Calculated properties

At the r2SCAN+U level, Ba₂ZnFe₂F₁₄ in Pc, no. 7 shows a formation energy of -2.87 eV/atom.

At the PBEsol level, AuNi₂Sn₃ in P6₃/mmc, no. 194 shows a formation energy of -0.29 eV/atom.

At the r2SCAN level, a random mixed crystal of Zn₀.₃₇₅Mg₀.₆₂₅TiO₃ in R3̄, no. 148 shows a formation energy of -3.02 eV/atom.

According to PET-OMat-S (machine-learned potential), Al₅P₄Sb in Cm, no. 8 has a formation energy of -0.50 eV/atom.

According to r2SCAN+U, AcCrMoO₆ in P312, no. 149 has a formation energy of -2.67 eV/atom.

At the r2SCAN level, Ti₃CoZn in P2₁/m, no. 11 shows a formation energy of -0.14 eV/atom.

At the r2SCAN level, Mn3RhIr12 in P4/mmm shows a formation energy of -0.17 eV/atom.

According to r2SCAN, Sc₅Se₆ in C2/m, no. 12 has a formation energy of -1.94 eV/atom.

According to r2SCAN+U, Rb₂KPuCl₆ in P2₁/c, no. 14 has a formation energy of -2.36 eV/atom.

According to HSE06+D3, Cs₄Na₃CaBiTe₃ in C2/m, no. 12 has a formation energy of -1.11 eV/atom.

At the r2SCAN level, V₂SnO₆ in P3̄1m, no. 162 (FM spin arrangement) shows a formation energy of -2.32 eV/atom.

At the TM level, CuPt in Pmma, no. 51 shows a formation energy of -0.10 eV/atom.

At the r2SCAN+rVV10 level, Dy₃Cd₈ in R3̄m, no. 166 shows a formation energy of -0.34 eV/atom.

At the r2SCAN level, L12 YPd₃ shows a formation energy of -0.88 eV/atom. When YPd3 (Pm-3m) is measured, the formation enthalpy is -316 kJ/mol (direct synthesis calorimetry).

According to r2SCAN, a random mixed crystal of Nb₀.₂₅Al₀.₇₅B₂ in P6/mmm, no. 191 has a formation energy of -0.20 eV/atom.

At the r2SCAN level, AcCuO3 in Pm-3m shows a formation energy of -2.28 eV/atom.

According to r2SCAN, Ga₃AlAs₄ in P3m1, no. 156 has a formation energy of -0.49 eV/atom.

At the PBEsol level, CaMg₂VO₄ in Cmmm, no. 65 (remark: not the ground state) shows a formation energy of -2.46 eV/atom.

At the r2SCAN level, Pt₂AlGe in P2₁/c, no. 14 shows a formation energy of -0.77 eV/atom.

According to r2SCAN, Be₂Ni₅Mn₄Al₂Ge₅O₂₄ in P1, no. 1 has a formation energy of -1.96 eV/atom.

According to HSE06, BiSeO in I4/mmm, no. 139 (remark: doubtful: it includes the strain energy of another functional's geometry) has a formation energy of -0.75 eV/atom.

According to r2SCAN+U, Ba2FeUO6 in Fm-3m has a formation energy of -3.05 eV/atom.

According to r2SCAN, RuCuZn₂ in Fm3̄m, no. 225 has a formation energy of -0.04 eV/atom.

At the PBEsol level, InPd₂SnBi in C2/m, no. 12 shows a formation energy of -0.37 eV/atom.